crystal & symmetry & system & method & result & experiment \\
\hline
Ag5Au2Zn5 & C2/m & - & r2SCAN meta-GGA & Fermi-level DOS including spin-orbit effects 0.24 per eV per atom & - \\
tetragonal Al1 La2 Pd4 Sn3 & P-4m2 & - & r2SCAN meta-GGA & D(EF) 0.58 per eV per atom & - \\
NaIrAs & P4/nmm & - & r2SCAN meta-GGA & interband ε2 at 3 eV 10; interband ε2 at 5 eV 5.0 & - \\
NaCl-type YSb & - & - & r2SCAN meta-GGA & density ρ 5.838 g/cc; mean NN distance 3.106 Å; length of lattice vector a 6.212 Å; average nearest-neighbor distance at the 6-coordinate Sb site 3.106 Å & density 5.97 g/cm³ (cubic), a = 6.163 Å (rock salt, powder XRD refinement) \\
cubic perovskite RbPbF3 & Pm-3m & - & HSE06 hybrid DFT & theoretical bandgap 3.9 eV & - \\
orthorhombic Cs2 O9 P2 U1 & Pmmn & - & r2SCAN meta-GGA & mean Cs Bader volume 36.8 Å3; mean U Bader volume 15.1 Å3; mean P Bader volume 3.0 Å3; mean O Bader volume 17.4 Å3 & - \\
monoclinic Fe7 O12 Si2 & C2/c & - & r2SCAN+U & V/N 10 Å³ per atom & - \\
tetragonal Ga2 La1 Sb1 & P4/mmm & - & r2SCAN meta-GGA & Fermi-level DOS including spin-orbit effects 0.34 per eV per atom & - \\
alpha-GeS & - & +1.8% shear strain between [010] and [001] & HSE06+BSE & median of the optical transition energies 4.198 eV & - \\
cubic S1 Se1 Sn1 & F-43m & - & r2SCAN meta-GGA & V/N 26 Å³ per atom & - \\
c-BN (110) on germanium monosulfide (100) & - & - & r2SCAN+rVV10 & ideal work of separation (W_sep) 0.379 J m-2; shortest film–substrate distance 3.30 Å; interfacial dipole energy 0.0969 eV & - \\
hexagonal La3 Pd1 Rh2 Sn3 & P-62m & - & r2SCAN meta-GGA & interband ε2 at 3 eV 17; interband ε2 at 5 eV 9.2 & - \\